Computed values

* cubic strontium germanate (space group Pm-3m): Boltzmann equation in the hybrid HSE06 ratio of the best direction's lattice thermal conductivity to the worst's at 300 K by the Boltzmann equation in HSE06 1.00, lattice thermal conductivity in its worst direction at 300 K by the Boltzmann equation in HSE06 8.69 W/(m K), mean width of the phonons, as a share of their frequency, in HSE06 at 300 K 3.3 %, mean lattice thermal conductivity at 300 K by the Boltzmann equation in HSE06 8.69 W/(m K)
* monoclinic manganese carbonate (space group P2/c): Boltzmann equation in the hybrid HSE06 (remark: without scattering by spins) ratio of the best direction's lattice thermal conductivity to the worst's at 300 K by the Boltzmann equation in HSE06 1.21, lattice thermal conductivity in its worst direction at 300 K by the Boltzmann equation in HSE06 3.50 W/(m K), mean lattice thermal conductivity in HSE06 at 300 K 3.77 W/(m K) [observed: MnCO3 (R-3c): thermal conductivity 3.85 W/(m K) (polycrystal, 97% dense, 304 K, measured on a machined disk)]
* orthorhombic F1 O3 V2 (space group Cmcm): Boltzmann equation in the hybrid HSE06 (remark: without scattering by spins) ratio of the best direction's lattice thermal conductivity to the worst's at 300 K by the Boltzmann equation in HSE06 1.99, lattice thermal conductivity in its worst direction at 300 K by the Boltzmann equation in HSE06 12.31 W/(m K), mean lattice thermal conductivity at 300 K by the Boltzmann equation in HSE06 19.46 W/(m K)
* monoclinic manganese(IV) selenite (space group P2_1/c): Boltzmann equation in the hybrid HSE06 (remark: without scattering by spins) ratio of the best direction's lattice thermal conductivity to the worst's at 300 K by the Boltzmann equation in HSE06 2.43, lattice thermal conductivity in its worst direction at 300 K by the Boltzmann equation in HSE06 6.55 W/(m K), mean lattice thermal conductivity at 300 K by the Boltzmann equation in HSE06 10.96 W/(m K), mean lattice thermal conductivity in HSE06 at 300 K in grains of 50 nm 5.1 W/(m K)